First-principles data

Task: estimate the DFT (PBEsol) result for BaAuGa3 in No. 107 (remark: without LO-TO splitting).
Answer: top optical phonon 180 cm-1

Task: estimate the PET-MAD-S 1.6 (machine-learned potential) result for Fr2AgSbBr2Cl4 in I4/mmm (remark: without LO-TO splitting).
Answer: top optical phonon 244 cm-1

Task: estimate the PET-OMat-S (machine-learned potential) result for Au2SnBi in No. 187 (remark: without LO-TO splitting).
Answer: top optical phonon 140 cm-1

Q: What does HSE06 hybrid DFT give for FeGe2 in No. 140 (remark: doubtful; without LO-TO splitting)?
A: The top optical phonon is 274 cm-1.

Q: What does HSE06 hybrid DFT give for Ag2ZnSiS4 in No. 7 (-3% uniaxial strain along [001]) (remark: without LO-TO splitting)?
A: The top optical phonon is 533 cm-1.

Task: estimate the r2SCAN meta-GGA result for Na14Cd2O9 in No. 147 (remark: without LO-TO splitting).
Answer: top optical phonon 492 cm-1

In the lab, BaF2 (Fm-3m) shows a highest zone-centre phonon of 240.9 cm⁻¹ (fluorite, single crystal, 300 K, Raman spectroscopy).
Task: estimate the r²SCAN+D3 result for cubic BaF2 (remark: without LO-TO splitting).
Answer: top optical phonon 246 cm-1

Q: What does PET-OMat-S (machine-learned potential) give for Rb4PI in No. 166 (remark: without LO-TO splitting)?
A: The top optical phonon is 198 cm-1.

Task: estimate the SevenNet-0 (machine-learned potential) result for Nb2W3Ta4 in No. 164 (remark: without LO-TO splitting).
Answer: top optical phonon 170 cm-1

Task: estimate the r2SCAN meta-GGA result for CaSc2SiN4 in No. 63 (remark: has imaginary modes; without LO-TO splitting).
Answer: top optical phonon 995 cm-1

Q: What does r2SCAN meta-GGA give for BaPbCdO2Cl2 in No. 8 (remark: without LO-TO splitting)?
A: The top optical phonon is 524 cm-1.

Measurements on unstrained In0.6Ga0.4As (alloy, F-43m) find a highest zone-centre phonon of 255 cm⁻¹ (far-infrared reflectivity).
Q: What does r2SCAN meta-GGA give for In3Ga2As5 in No. 160 (+3% biaxial strain in the (0001) plane, other dimensions held) (remark: without LO-TO splitting)?
A: The top optical phonon is 250 cm-1.

Q: What does rVV10 give for SbO2At in No. 63 (+1% biaxial strain in the (001) plane) (remark: without LO-TO splitting)?
A: The top optical phonon is 614 cm-1.

Q: What does PET-OMat-S (machine-learned potential) give for ScSbSe in No. 139 (on the lattice of ScAsSe) (remark: without LO-TO splitting)?
A: The top optical phonon is 271 cm-1.

Task: estimate the r²SCAN+rVV10 result for Cu2CdGeTe3S in No. 8 (remark: without LO-TO splitting).
Answer: top optical phonon 318 cm-1

Q: What does PET-OMat-S (machine-learned potential) give for V2Au in No. 12 (-0.8% uniaxial strain along [001]) (remark: without LO-TO splitting)?
A: The top optical phonon is 282 cm-1.